Simulation summary

Crystal	Symmetry	Case	observed	Theory	Result
cubic ZrNiZnAl intermetallic	F-43m	-	-	DFT (r2SCAN)	L* 71; a* 7; CIE b* -6; metric chroma C*_ab 10
monoclinic thallium silver protactinium telluride (Tl2AgPaTe4)	P2/m	-	-	r2SCAN+rVV10	energy above the convex hull 54 meV/atom; atomization energy per atom 3.64 eV/atom; density 8.03 g/cc; formation energy E_f calculated with spin–orbit coupling (SOC) -0.521 eV/atom
A15 V3Sn	Pm-3n	+1% biaxial strain in the (001) plane	unstrained V3Sn (Pm-3n): volume 15.44 Å³/atom (diffraction)	HSE12	atomic volume 14.9 Å³/atom
tetragonal Ta2Ni9Al intermetallic	P4/mmm	-	-	DFT (r2SCAN)	L* 82; a* 0.00; CIE b* 0.00; metric chroma C*_ab 1